Simulation summary

compound	space group	case	experiment	functional	remark	calculated band gap [eV]
L12 TaRh3	-	(111) face, 13.3-Å-thick slab	-	hybrid DFT (HSE06)	-	0.00
Al3BNP3	Cm	-2% biaxial strain in the (010) plane	-	hybrid DFT (HSE06)	-	1.09
Zn2W3O8	No. 160	-	-	r²SCANh	-	2.19
LaMn2As2	No. 139	-	-	DFT (r2SCAN)	-	0.00
Ruddlesden-Popper Sr2TiO4	I4/mmm	-	band gap 3.33 eV (Ruddlesden-Popper n=1 layered perovskite, tetragonal, powder, UV-Vis diffuse reflectance)	TASK	-	2.86
TlAgBiCl6	No. 5	-	-	hybrid DFT (HSE06)	-	0.86
rock-salt yttrium antimonide	No. 225	-	-	WC	-	0.00
Ag2Se	P-3m1	-	Ag2Se (P212121): band gap 0.07 eV (approximate)	DFT (r2SCAN)	-	0.00
AcZrRuO6	P312	-	-	hybrid DFT (HSE06)	-	2.90
PtTiS4	No. 12	-	-	r²SCAN+rVV10	-	0.44
Al7GaC2O8	Cm	-	-	DFT (r2SCAN)	-	4.12
La2FeGa3	No. 194	-	-	DFT (r2SCAN)	-	0.00
Ag8As	I4/mmm	-	-	DFT (LDA)	-	0.00
Tm2H2BrCl3	No. 156	-	-	r²SCAN+rVV10	4f levels left out	4.55
PdBi	P63/mmc	-	PdBi (orthorhombic, Cmc21): band gap 0 eV (a metal, no gap)	DFT (r2SCAN)	-	0.00
AgInBr2I2	P1	-	-	evGW0@r²SCAN	-	4.18
Fr2Li3Br5	No. 12	-	-	hybrid DFT (HSE06)	-	5.26
SiGe	P-3m1	+1.5% biaxial strain in the (0001) plane, other dimensions held	Si0.5Ge0.5 (alloy, amorphous): optical gap 1.43 eV (film, hydrogenated a-Si,Ge:H, about 50 at.% Ge, magnetron sputtered, Tauc plot)	DFT (r2SCAN)	-	0.21
scheelite-type silver perrhenate	-	-	-	r²SCAN+rVV10	-	2.28
Cu2RuO5	No. 2	-	-	DFT (r2SCAN)	-	0.00
Pb2MnO4	P-421c	-	-	DFT-PBEsol	-	1.34
ScHOSe	No. 36	-	-	HSE06+D3	-	3.41
TlMo3Te3	No. 176	-	-	r²SCAN+rVV10	-	0.00
Hf5NbRu6	Immm	-	-	hybrid DFT (HSE06)	-	0.00